Q: What does WC give for Sr3Ca4 [Cm]?
A: The mean atomic volume is 43 Å³ per atom.

Q: What does PET-OMat-S (machine-learned potential) give for CoAgAl2 [Fm-3m]?
A: The polycrystalline longitudinal sound velocity is 5.267 km/s, the transverse sound velocity vt of the polycrystalline aggregate is 2.460 km/s and the ΘD (elastic) is 342.4 K.

Task: estimate the HSE06 result for TlCdCl3 [Cmcm].
Answer: computed Eg 4.5 eV

Task: estimate the vdW-DF-C09 result for WRuO4(010) [Cmmm] (6.8 Å film).
Answer: computed Eg 0.0 eV

Q: What does r2SCAN+rVV10 give for LiAlH [P4/mmm]?
A: The crystallographic density Dx is 1.71 g/cm³, the energy relative to competing phases is 131 meV/atom, the atomization energy per atom is 2.76 eV atom⁻¹ and the Fermi-level density of states is 0.16 per eV per atom.

Q: What does r²SCAN give for Fe2Ga2GeN5 [P1]?
A: The formation energy from the elements is -0.3 eV atom⁻¹.

Q: What does PBEsol give for Al2O3: α-Al2O3 with 2 N added and 1 O removed, in charge state −2, structure 089fb3?
A: The E_rel (start = 0) is -1.59 eV.

Q: What does PBE give for zinc-blende InP [F-43m] (-0.75% biaxial strain in the (111) plane)?
A: The mean atomic volume is 26 Å³ per atom.
When unstrained InP (F-43m) is measured, the volume is 25.03 Å³/atom (diffraction).

Q: What does GW (G₀W₀@PBEsol) give for FeAs2 [Pnnm]?
A: The computed Eg^dir is 0.636 eV.

Task: estimate the r²SCAN result for BaNbVO6 [Pc].
Answer: clamped-ion permittivity ε∞ computed with the r2SCAN functional 4.89

Q: What does PBE give for Hf2Cr3Fe [R-3m]?
A: The site magnetic moment (max.) is 0.82 μ_B, the volume magnetization μ0M is 0.11 T, the magnitude of the spin polarisation of the Fermi-level density of states is 18 % and the E(lowest non-FM order) − E(FM) is 13 meV per magnetic atom.

Q: What does r²SCAN give for CdCrSe2 [I2_12_12_1]?
A: The net magnetization is 1.0 μB/atom.